formula & space group & case & functional & remark & result & observed \\
\hline
rhombohedral RuMo & R$\bar{3}$m & on the lattice of RuRh & r²SCAN & without LO-TO splitting & maximum zone-center phonon frequency (no LO-TO splitting) 201 1/cm & - \\
zinc-blende CdS & F$\bar{4}$3m & +1.2% uniaxial strain along [111] & HSE06@PBE & - & theoretical E$_g$ (direct) 1.991 eV & unstrained CdS (sphalerite, F-43m): band gap = 2.42 eV (298 K) \\
orthorhombic Li$_2$GeSeS$_2$ & Cmc2$_1$ & - & r2SCAN+rVV10 & - & average volume per atom 21.2 Å^3/atom & - \\
L12 Ni$_3$Si & - & at 3 GPa & r²SCAN & - & average band velocity magnitude at E$_F$ 1.729 10⁵ m/s; orientationally averaged unscreened plasma frequency 1.992 eV; ρ$_{0λ}$ averaged over transport directions 22.53 10⁻¹⁶ Ω m² & - \\
1T-SnSe$_2$ & P$\bar{3}$m1 & - & PBE+D3(BJ) & - & theoretical E$_g$ (direct) 0.789 eV & smallest direct gap = 1.62 eV (optical measurement) \\
zinc-blende CdSe(110) surface & - & 8.8 Å film & LDA & - & surface EA 4.70 eV & CdSe (P63mc): surface electron affinity = 4.95 eV (approximate value) \\
hexagonal AgIn & P$\bar{6}$m2 & - & PET-MAD-S 1.6 (machine-learned potential) & - & average volume per atom 20.6 Å^3/atom & - \\
Mg7Hg4 & Ibam & - & r²SCAN & - & net magnetization 0.00 μ_B/atom & - \\
hexagonal Ca$_2$(NO$_3$)(OH)$_3$ & P$\bar{6}$2m & - & r²SCAN & - & average volume per atom 9.6 Å^3/atom & - \\
hexagonal diamond Si & P63/mmc & +3% biaxial strain in the (10-10) plane & LDA & doubtful: the gap is so narrow that the bands may be crossed or inverted & theoretical electronic band gap 0.02 eV & unstrained Si (4-layer polytype, P63/mmc): band gap = 1.2 eV (optical transmission) \\
rutile-type SiO$_2$ & - & -3.6% uniaxial strain along [110] & LDA & - & CBM effective mass 0.46 mₑ & SiO2 (amorphous): electron mass = 0.5 m_e (film, tunnelling effective mass, thermally grown thin oxide, Fowler-Nordheim tunnelling) \\
hexagonal KVCl$_3$ & P6$_3$/mmc & - & r2SCAN+rVV10 & - & crystal density 2.72 g/cm^3; ΔE vs. competing phases -16 meV atom⁻¹; E$_{coh}$ per atom 3.96 eV per atom & - \\
tetragonal Ba$_2$RhO$_4$ & I4/mmm & - & r²SCAN & - & minimum plasma energy over polarizations 0.26 eV; solar absorptance α$_s$ (flat surface) 73 %; visible light transmission (VLT) at 200 nm film thickness 3 % & - \\
gamma-MoC & P-6m2 & at 15 GPa & GGA-PBEsol & - & basal-plane ρ$_e$-ph at room temperature 6.215 μΩ cm; phonon-limited electrical resistivity ρ$_c$ at room temperature 7.232 μΩ cm; λ 0.168; electronic MFP λ$_e$ (T = 300 K) 26.27 nm & MoC (hexagonal) at ambient pressure: resistivity = 50 μΩ cm; MoC (phase not stated) at ambient pressure: electron–phonon coupling constant = 0.67 \\
monoclinic LuFe$_2$O$_4$ & P2/m & - & r2SCAN+U & - & crystal density 6.75 g/cm^3 & - \\
MgAl2Se4 & R-3m & - & an optimally tuned hybrid with spin-orbit coupling & - & theoretical electronic band gap 2.75 eV & - \\
hexagonal MoSSe & P6$_3$mc & - & TPSS & - & hole conductivity effective mass (directional harmonic mean) 0.770 mₑ & - \\
LaIrSb & Pnma & - & r²SCAN & - & net magnetization 0.00 μ_B/atom & - \\
tetragonal TiSi$_3$C$_4$ & P$\bar{4}$m2 & +1% biaxial strain in the (001) plane & GFN1-xTB (tight binding) & - & hole conductivity effective mass (directional harmonic mean) 1.300 mₑ; strain energy E$_s$ 2.097 meV atom⁻¹; ⟨σ$_∥$⟩ (tension positive) 2.948 GPa & - \\
cubic LiMgAs & F$\bar{4}$3m & at 5 GPa & MS2 & - & theoretical E$_g$ (direct) 2.828 eV & - \\
WC-type ZrTe & - & - & PET-OMat-S (machine-learned potential) & - & frequency of the lowest Γ-point optical mode (negative values denote imaginary frequencies) 204.7 1/cm & - \\
Ba(OH)Cl & P63mc & - & r²SCAN & - & formation energy -2.33 eV per atom & BaCl2Ba(OH)2 (phase not stated): formation enthalpy = -1824.4 kJ/mol (298 K) \\
cubic CdInCl$_3$ & Pm$\bar{3}$m & - & r2SCAN+rVV10 & - & net magnetization 0.00 μ_B/atom & - \\
tetragonal Yb$_2$VO$_4$ & P4$_2$/ncm & - & r2SCAN+U & - & crystal density 8.93 g/cm^3; ΔE vs. competing phases 13 meV atom⁻¹; electronic DOS g(E$_F$) 1.27 per eV per atom & - \\
rhombohedral NaSCN & R3m & - & HSE06 & - & formation energy -0.32 eV per atom & NaSCN (Pnma): formation enthalpy = -170.5 kJ/mol, or -0.44178 eV/atom (298 K) \\
rhombohedral Sr$_3$(BO$_3$)$_2$ & R$\bar{3}$c & - & r2SCAN+rVV10 & - & crystal density 4.33 g/cm^3; ΔE vs. competing phases -87 meV atom⁻¹; E$_{coh}$ per atom 6.38 eV per atom & - \\
NaBiF4 & P3 & - & r²SCAN & - & net magnetization 0.00 μ_B/atom & - \\
rhombohedral Lu$_2$ScAlO$_6$ & R3 & - & GGA-PBEsol & - & B$_0$ 179 GPa & - \\
hexagonal LiZnN & P6$_3$mc & - & rev-vdW-DF2 & - & average volume per atom 9.8 Å^3/atom & LiZnN (F-43m): volume = 9.67 Å³/atom (diffraction) \\
hcp Mg & P63/mmc & - & GGA-PBEsol & doubtful & intrinsic resistivity at 300 K 3.8 μΩ cm & resistivity = 4.5 μΩ cm (HCP, 298 K) \\
HfSnC2 & P-4m2 & - & GGA-PBEsol & - & B$_0$ 144 GPa & - \\
trigonal Rb$_2$Os$_2$Mo$_6$O$_{27}$ & P$\bar{3}$ & - & r2SCAN+U & - & formation energy -1.75 eV per atom & - \\